Computed values

Formula	Symmetry	System	Theory	Remark	Result	experiment
MnBO₃	P1̄, #2	-	r2SCAN+U	-	elastic constant (C11) 322 GPa; elastic constant (C12) 97.5 GPa; elastic constant (C13) 136 GPa; elastic constant (C22) 255 GPa; elastic constant (C23) 123 GPa; elastic constant (C33) 272 GPa	-
Sr₂Mg₆Zn₃	P6̄2m, #189	(101̄0) surface, 22.1 Å film	HSE12s	-	calculated band gap 0.00 eV	-
MgSnSSe	P6₃mc, #186	-	DD-RSH-CAM	-	onset of strong absorption (10 per μm) 2.962 eV; reflectance at 589 nm 23.62 %; refractive index at 589 nm 2.891; extinction coefficient at 589 nm 0.000; refractive index at 193 nm 1.657; extinction coefficient at 193 nm 1.686	-
Heusler Ru₂TiSi	-	-	HSE06 hybrid DFT	-	calculated least direct gap 1.25 eV; calculated band gap with spin-orbit coupling 0.70 eV	band gap = 0.24 eV (polycrystal)
TaV₃C₂	Imma, #74	-	r2SCAN meta-GGA	-	electrons per atom (filled shells, Ta 5d) 3.9; band centre from the Fermi level (filled shells, Ta 5d) -3.21 eV; electrons per atom (filled shells, V 3d) 3.9; band centre from the Fermi level (filled shells, V 3d) -2.39 eV; electrons per atom (filled shells, C 2p) 3.4; band centre from the Fermi level (filled shells, C 2p) -4.68 eV	-
Cs₂Hg₃I₈	Cm, #8	neutral V_Cs center, 26-atom cell, from the pure elements	r2SCAN meta-GGA	-	formation energy 4.82 eV	-
ordered YAgTe₁.₅S₀.₅	Cm, #8	-	r2SCAN and r2SCAN+rVV10	signs depend on the cell's orientation	Pockels coefficient (r33) -5.76 pm/V; Pockels coefficient (r11) 4.48 pm/V; Pockels coefficient (r42) -2.31 pm/V; Pockels coefficient (r23) -2.10 pm/V; Pockels coefficient (r31) -1.31 pm/V; Pockels coefficient (r53) -1.18 pm/V	-
B-type scandia	C2/m, #12	-	r2SCAN meta-GGA	-	static dielectric constant 23.2	Sc2O3 (bixbyite, Ia-3): static permittivity = 14
silicon pyrophosphate (SiP₂O₇)	P2₁/c, #14	valence-band holes	HSE06 + spin-orbit coupling	-	highest power factor over relaxation time (300 K) 9.4 ×10¹⁰ W/(m K² s); highest power factor over relaxation time (600 K) 20 ×10¹⁰ W/(m K² s); highest power factor over relaxation time (900 K) 28 ×10¹⁰ W/(m K² s)	-
Ag₆Cu₆Sb₄SeS₁₂	I4̄3m, #217	-	r2SCAN meta-GGA	-	field gradient Vzz (Ag) 16.2 ×10²¹ V/m²; field gradient's asymmetry (Ag) 0.03; field gradient Vzz (Cu) 0.56 ×10²¹ V/m²; field gradient's asymmetry (Cu) 0.00; quadrupole coupling size (Cu) 2.96 MHz; highest NQR line (Cu) 1.48 MHz	-
La₅Pb₃As	P6₃/mcm, #193	-	r2SCAN meta-GGA	-	plasma frequency 0.55 eV; rms Fermi velocity 1.92 ×10⁵ m/s; resistivity times mean free path 332 ×10⁻¹⁶ Ω m²; lowest plasma frequency 0.49 eV; highest plasma frequency 0.66 eV; resistivity times mean free path along best axis 250 ×10⁻¹⁶ Ω m²	-
FePd₂Cu₂	C2/m, #12	-	r2SCAN + spin-orbit coupling	-	spin magnetisation 0.65 T	-
W₂TiS₅Te	Cm, #8	-	MS1	doubtful: the gap is so narrow that the bands may be inverted	hole mass (harmonic mean over directions) 1.285 m_e	-
C₃₀H₂₆Cu₃N₄O₁₀	P1̄, #2	-	r2SCAN+rVV10	-	Curie Weiss temperature -87 K	-
La₂S₂Te	P3̄m1, #164	-	PET-OMat-S (machine-learned potential)	-	bulk modulus 53 GPa	-
V₂Pt₉Zn	P4/mmm, #123	-	r2SCAN meta-GGA	-	bulk modulus 249 GPa	-
Na4BaCu3F12	Im-3	-	r2SCAN+U	-	volume 12.9 Å³ per atom	-
HfTi3Se8	C2/m	-	MACE-MPA-0 (machine-learned potential)	without LO-TO splitting	highest zone-center phonon frequency 235 cm⁻¹	-
AuGeP	C2	-	r2SCAN + spin-orbit coupling	The undoped crystal's own electrons and holes change the coefficient by 10 μV/K or more up to 10¹⁸ per cm³ at 600 K and up to 10¹⁹ at 900 K, and the second set's often at heavier doping and lower temperature too. Those values hang on the gap, and on giving electrons and holes the same relaxation time. r2SCAN usually makes a gap too narrow. HSE06 gives these bands a gap of 0.57 eV	undoped carriers of each sign (300 K) 4.9e+15 per cm³; undoped carriers of each sign (600 K) 8e+17 per cm³; undoped carriers of each sign (900 K) 7.1e+18 per cm³	-
ZnIn₂Se₂S₂	P1, #1	-	r2SCAN+rVV10	-	vibrational free energy (50 K) 31 meV/atom; vibrational free energy (100 K) 26 meV/atom; vibrational free energy (200 K) 5 meV/atom; vibrational free energy (298 K) -27 meV/atom; vibrational free energy (600 K) -166 meV/atom; vibrational free energy (1000 K) -411 meV/atom	-
Sr₂Cu₂Al	C2/c, #15	-	r2SCAN meta-GGA	-	nearest neighbours (Cu–Al) 2.50 Å; nearest neighbours (Sr–Cu) 3.22 Å	-
Sc₂Pd₄ZnIn	C2/m, #12	R-3m order	r2SCAN meta-GGA	-	density of states within about 0.4 eV of the Fermi level 0.517 states/eV per atom	-
Ba₂Mn₂BeAs₂Te₂	P4̄m2, #115	-	r2SCAN+rVV10	-	formation energy -1.05 eV per atom	-
LiMnF₄·H₂O	Pnma, #62	-	r2SCAN+U	-	energy above hull 0.0 meV/atom; density 2.93 g/cm³	-